Computed values

compound	space group	system	functional	remark	result	experiment
Ga	#2	-	r²SCAN	-	width of the hyperbolic region 0.00 eV; average interband contribution to Im(ε) in the 800–2500 nm range 47	-
PaCrS$_4$	#15	-	r2SCAN shifted to the HSE06 gap	-	computed absorption threshold measured from the band-gap energy 0.20 eV; E$_{onset}$ (direct absorption, α = 10/μm) 2.74 eV; direct optical absorption coefficient α at λ = 589 nm 0.00 per μm; theoretical maximum power conversion efficiency of a 0.5 μm thick solar cell from direct absorption 15.3 %	-
MnTaTe4	P-3m1	-	r2SCAN+rVV10	-	occupation n_5p per Te atom 4.3; mean energy of the filled tellurium 5p states measured from the Fermi level -3.19 eV	-
VAlSbO$_6$	#102	-	r2SCAN+U and HSE06	-	maximum polar-mode LO frequency ω$_{LO}$ 842 cm⁻¹	-
PbTe	P63/mmc	+2% uniaxial strain along [0001]	WC	-	mean atomic volume 34 Å³/atom	unstrained PbTe (Fm-3m): volume 33.90 Å³/atom (diffraction)
SrNa$_4$Te$_2$F$_2$	#123	at 4 GPa	r2SCAN+D4	-	computed smallest direct gap 0.616 eV	-
Ca2La2CuAgO8	Amm2	-	r²SCAN	-	near-Fermi-level density of states (DOS, window half-width ≈ 0.4 eV) 0.218 states/eV per atom	-
Ag(111) [Fm$\bar{3}$m] on InGaO$_3$(0001) [P6$_3$/mmc]	-	-	r2SCAN+rVV10	this method failed a lab check: work of separation	work of interfacial separation 0.734 J/m2	-